PET-OMAD-S (machine-learned potential) run on NiAl [R-3m] finished: linear CTE α_avg (300 K) = 14.24 10⁻⁶/K, mode-averaged Grüneisen parameter at T = 300 K = 2.100, constant-pressure heat capacity at 300 K = 45.94 J/(mol K), standard entropy at 298.15 K = 53.68 J/(mol K) [measured: NiAl (B2 (CsCl type), Pm-3m): linear thermal expansion coefficient = 15.1 10⁻⁶/K; NiAl (Pm-3m): heat capacity = 45.9 J/(mol K) (300 K); NiAl (cubic, Pm-3m): standard entropy = 54.1 J/(mol K) (298 K)]